Crystal  Space group  System  Functional  Remark  V/N [Å³/atom]  lab value
CuGePd  No. 189  -  DFT (r2SCAN)  -  13.9  -
Ge2Si2TiV  No. 22  -  vdW-DF3-opt2  -  14.3  -
Cs2InP2Rb  No. 72  -  r2SCAN+rVV10  -  35.2  -
Ba2InBiO6  Fm-3m  -  DFT (PBEsol)  -  15.1  -
Ag2Ba3In3  No. 12  -  DFT (r2SCAN)  -  33.9  -
CoRh3  No. 221  -  MACE-MPA-0 (machine-learned potential)  -  13.6  -
aluminum oxide bromide (AlOBr)  No. 59  -  r2SCAN+D3(BJ)  -  16.4  -
Cu2Ga2ScY  No. 164  at 9 gigapascals  r2SCAN+D3(BJ)-ATM  -  16.2  -
MnAl2Po4  I-42m  -  r2SCAN+rVV10  -  34.0  -
SeTeW  No. 6  -  HSE06+D3(BJ)  -  21.4  -
Li4Tl(CN2)2(NH2)  No. 35  -  r2SCAN+rVV10  -  11.9  -
Co2GaMo  No. 139  -  DFT (PBEsol)  -  12.1  -
Al3AsSb2  P63mc  -  DFT-LDA  -  26.3  -
CuK2NbS4  No. 70  -  r2SCAN+rVV10  -  25.5  volume 26.50 Å³/atom (diffraction)
Au3Zn5Zr2  No. 36  -  DFT (r2SCAN)  -  17.1  -
modified-fluorite ruthenia  -  -  r2SCAN+rVV10  -  9.4  RuO2 (P42/mnm): volume 10.46 Å³/atom (diffraction)
BaHfN2  No. 129  -  DFT (r2SCAN)  -  18.0  -
As2Se2Te  No. 12  -  DFT (r2SCAN)  -  27.6  -
barium titanium selenide (BaTiSe3)  No. 156  -  WC  -  26.3  -
GeSi3  P2/m  -  GFN1-xTB (tight binding)  -  22.6  -
Cd2VO4  C2/m  -  HSE12  -  13.1  -
C6H12N3OP  No. 160  -  HSE06+D3  -  7.9  volume 7.89 Å³/atom (diffraction)
InPtY  No. 62  -  DFT (r2SCAN)  -  21.8  -
NbCu7  Fm-3m  +1.6% biaxial strain in the (001) plane  DFT (PBEsol)  doubtful: the cells may be in different spin or electronic states, so their differences needn't come from the stated change  12.6  -
O5SiW  No. 15  -  hybrid DFT (HSE06)  -  12.8  -
ordered PbSe0.5Te0.5  No. 166  (0001) biaxial strain, ε = +1.5%  CHGNet 0.3.0 (machine-learned potential)  -  32.8  -
RuAl  Pmmn  -  SOGGA  -  13.6  RuAl (Pm-3m): volume 13.39 Å³/atom (diffraction)
Ba2IrN6  Fm-3m  -  hybrid DFT (HSE06)  -  15.0  -
RbK2TlI4  P2/m  -  hybrid DFT (HSE06)  -  46.9  -
A-site-ordered perovskite CaMn3O12V4  -  -  DFT (r2SCAN)  -  10.0  -
CuAgAl2C2O2Cl8  P1  -1.5% uniaxial strain along [010]  rVV10  -  23.3  -
In6PSb5  No. 5  -  DFT (r2SCAN)  -  33.4  -